DFT results

When YbAl2 (Fd-3m) is measured, a = 7.884 Å (powder XRD). Calculations on cubic Laves phase ytterbium dialuminide with revPBE+D3 yield a cell length a of 7.725 Å.
Experimentally, VN (Fm-3m) has a = 4.13 Å (B1 (rock-salt), approximate composition). With vdW-DF-cx, we obtain for cubic vanadium nitride a cell length a of 4.084 Å.
With PBEsol, we obtain for vanadium on the Ta site in M'-type gadolinium tantalate (1 of 4 replaced) a cell length a of 5.105 Å, a unit cell dimension b of 5.460 Å, a lattice parameter c of 5.303 Å, an average bond length at the dopant site (6 nearest neighbors) of 1.950 Å and a ΔV/V (per-atom volumes) of -1.587 %.
With r2SCAN+rVV10, we obtain for RuMnBr6 (#12) a cell length a of 6.434 Å, a unit cell dimension b of 11.22 Å, a lattice parameter c of 6.408 Å, a density of 4.854 g/cm^3, a mean nearest-neighbour distance of 2.499 Å and a β angle of the conventional unit cell of 110.0 degrees.
In the lab, Co2Sc (Fd-3m) shows a = 6.921 Å (C15 Cu2Mg type). With r2SCAN+rVV10, we obtain for C15 Co2Sc a cell length a of 6.872 Å.
Measurements on SnIrZr (P-62c) find a = 7.321, c = 7.322 Å (single crystal, single-crystal X-ray diffraction). With HSE06, we obtain for SnIrZr (#190) a cell length a of 7.327 Å and a lattice parameter c of 7.352 Å.
With HSE06+D3, we obtain for chlorotrifluoromethane (CClF3) (#36) (at p = 1 GPa) a cell length a of 6.983 Å, a unit cell dimension b of 9.381 Å, a lattice parameter c of 4.617 Å, a density of 2.294 g/cm^3, a mean nearest-neighbour distance of 1.412 Å and a d_min(F–first shell) of 1.332 Å.
With r2SCAN, we obtain for SnNa2TeO6 (#146) (under uniaxial strain of -2% in the [0001] direction) a cell length a of 5.352 Å, a lattice parameter c of 15.48 Å, a density of 5.036 g/cm^3, a mean nearest-neighbour distance of 2.022 Å, a d_min(Te–first shell) of 1.927 Å and a distance from tellurium to the furthest atom in its first coordination sphere of 1.957 Å.